Simulation summary

Experimentally, NaCl (Fm-3m) has a band gap of 8.5 eV. We ran hybrid DFT (HSE06) on zinc blende NaCl and found that its computed least direct gap is 6.29 eV.
We ran DFT (PBE) on orthorhombic TbNiGa2 (#63) and found that its shear modulus is 46.9 GPa and its Young's modulus is 120 GPa.
When cubic BaCa3Pd (#221) is calculated with DFT (r2SCAN), the density is 3.09 g/cm³, the energy above competing phases is 21 meV/atom, the cohesive energy is 2.79 eV/atom and the states at Fermi level is 0.75 per eV per atom.
When cubic Ba4SeO3 (#221) is calculated with SCAN, the electron effective mass is 0.44 m_e.